## Ca3Au4Ga7 (C2/m)
r2SCAN results
elastic stiffness C44: 33.7 GPa
elastic stiffness C55: 24.6 GPa
elastic stiffness C66: 27.7 GPa
elastic stiffness C15: 5.8 GPa
elastic stiffness C25: -17.1 GPa
elastic stiffness C35: 1.7 GPa

## Ba5P4 (Cmce)
SevenNet-0+D3(BJ) (machine-learned potential) results
formation energy per atom: -1.1 eV atom⁻¹

## Mg8Pt2Bi3 (Cmmm)
r2SCAN results
remark: elastically unstable
elastic stiffness C44: 34.2 GPa
elastic stiffness C55: -2.5 GPa
elastic stiffness C66: 13.6 GPa

## mitrofanovite Pt3Te4 (R-3m), at 300 kelvin
r2SCAN+rVV10 results
3rd-order/2nd-order force ratio in percent for thermal displacements with classical statistics: 18
percentage contribution of four-phonon processes to the scattering of heat-carrying phonons: 6
percentage contribution of tunneling to thermal conductivity: 1

## NiCrO3 (P-1)
r2SCAN+U results
formation energy per atom: -1.7 eV atom⁻¹

## Cu2SiS3 (Cmc21), +2% uniaxial strain along [100]
PBEsol results
calculated bandgap: 1.2 eV
observed: unstrained Cu2SiS3 (Cc): band gap 2.56 eV (powder)

## LaCoGa2 (Cmcm)
r2SCAN results
450 nm reflectance: 49 %
550 nm reflectance: 54 %
633 nm reflectance: 52 %
650 nm reflectance: 52 %

## KNi2O4 (P-1)
r2SCAN+U results
m_e* (18° from a*): 0.95 m0
conduction-band effective mass at 18° to the b direction: 2.1 m0
conduction-band effective mass at 2° from the normal to the (001) plane: 6.4 m0

## La8SnBi5 (I-4)
r2SCAN results
K_0: 51 GPa

## Ba2IrGa6 (P-3m1)
r2SCAN results
spectral extent of optical hyperbolicity: 0.00 eV
average interband dielectric loss factor ε″ over the 800–2500 nm band: 41

## CoPtCu (C2/m)
PBEsol results
density of states within about 0.4 eV of the Fermi energy: 1.059 states/eV per atom
degree of spin polarisation around E_F: -61.50 %
maximum spin magnetic moment on a single atom: 1.728 μ_B

## Li2MnNpO6 (R3)
r2SCAN shifted to the HSE06 gap results
index of refraction at 589 nm for light polarized perpendicular to the c-axis: 2.55
index of refraction along c at a wavelength of 589 nm: 2.60

## Ra4HgSb (Cmmm)
r2SCAN+D4 results
largest local moment: 0.06 μ_B

## amorphous Sb39Se61
r2SCAN+rVV10 results
remark: a learned potential made the glass; its conductivities tend to be high
minimum thermal conductivity at room temperature (Cahill-Pohl model): 0.26 W/(m·K)
Cahill–Pohl κ_min in the high-temperature limit: 0.26 W/(m·K)
longitudinal speed of sound: 2.23 km/s
transverse acoustic velocity: 1.18 km/s

## CuCo4InSe8 (F-43m)
r2SCAN results
static dielectric constant ε_0: 18

## RbFeCrF6 (C2)
r2SCAN+U results
d_NN(Cr–F): 1.91 Å
d_NN(Fe–F): 2.07 Å
d_NN(Rb–F): 2.80 Å

## KAuO2 (010) (Pmmm)/CdZnTe2 (112) (P-4m2) [zincblende (110)]
r2SCAN+rVV10 with HSE06 band edges results
valence band lineup (KAuO2 measured from CdZnTe2): -0.251 eV
conduction band lineup (KAuO2 measured from CdZnTe2): 1.12 eV

## ZrVF6 (Fm-3m), (100) face, a half layer of F termination above ZrVF4, 2 F and ZrVF4, from the bulk band edges
HSE06 results
VBM depth below vacuum: 5.9 eV

## Ca3Mn4Ge4 (I-43m)
r2SCAN results
d_NN(Mn–Ge): 2.44 Å
d_NN(Ca–Ge): 3.17 Å

## CaPd8Zn4 (I4/mmm)
r2SCAN results
Ca-site V_zz: -0.33 ×10²¹ V/m²
asymmetry parameter of the electric field gradient at Ca: 0.00
abs(C_Q) for Ca: 0.321 MHz
highest ν_NQR(Ca): 0.069 MHz
Zn-site V_zz: 3.51 ×10²¹ V/m²
asymmetry parameter of the electric field gradient at Zn: 0.11

## Sr2AlTaO6 (R-3), on the lattice of Ca2AlTaO6
PBEsol results
remark: without LO-TO splitting
ω_max(Γ): 917 1/cm

## RbAuCl4 (C2/c)
TPSSh results
calculated minimum direct energy gap: 2.926 eV

## Mg2Pt3Ge (R-3m)
r2SCAN results
electronic density of states at the Fermi level N(E_F): 0.27 per eV per atom

## InGa3Al6As6Sb4 (C2)
PBEsol results
formation energy per atom: -0.2 eV atom⁻¹